Calculated properties

tungsten oxide (WO3) in No. 60, at 3 gigapascals by HSE06 (remark: without LO-TO splitting) → highest zone-center phonon 1117 cm-1
manganese tantalum oxide (Mn4Ta2O9) in No. 165 by r2SCAN+U (remark: without LO-TO splitting) → highest zone-center phonon 781 cm-1 [measured: highest zone-centre phonon = 789 cm⁻¹ (polycrystal, 295 K, Raman)]
BaAuSn in P63/mmc by MACE-MPA-0 (machine-learned potential) (remark: without LO-TO splitting) → highest zone-center phonon 122 cm-1
La3AsS3 in No. 11 by PET-MAD-S 1.6 (machine-learned potential) (remark: without LO-TO splitting) → highest zone-center phonon 315 cm-1